Simulation summary

1. rutile vanadium dioxide (No. 136): hybrid DFT (HSE06) V/N 9.7 Å3/atom [experiment: volume = 9.77 Å³/atom (diffraction)]
2. CaSiH (No. 166): r2SCAN+rVV10 ΔE vs. competing phases 34 meV per atom, total density of states (TDOS) at EF 0.16 per eV per atom
3. LuCoRh2B2 (lutetium cobalt rhodium boride) (No. 65): r2SCAN+rVV10 magnetic moment per atom 0.00 μB per atom
4. Zn2PI (R3m), sheet, 4 layers: PBE+D3(BJ) cleavage energy Ecl 0.34 J/m^2
5. barium pyrosulfate (BaS2O7) (No. 5): DFT (r2SCAN) crystal density 3.68 g/cm^3, ΔE vs. competing phases 27 meV per atom, energy of cohesion 4.70 eV atom⁻¹
6. InAlF4 (indium aluminum fluoride) (No. 127): evGW0 calculated VBM–CBM gap 5.53 eV
7. intermetallic Mn3Co4Al (No. 229): DFT (r2SCAN) enthalpy of formation -0.23 eV atom⁻¹
8. rock-salt HfN (Fm-3m), +3% uniaxial strain along [001]: DFT (r2SCAN) frequency of the lowest Γ-point optical mode (negative values denote imaginary frequencies) 409.3 cm⁻¹